Computed values

Experiment gives unstrained InSe (P63/mmc) a band gap of 1.27 eV (300 K, optical absorption). We ran PBEsol+D3 on β-indium monoselenide ((0001) biaxial strain, ε = -2%) and found that its calculated Eg is 0.73 eV. When orthorhombic La2Se2S (Ibam, no. 72) is calculated with r²SCAN+rVV10, the calculated Eg is 0.59 eV.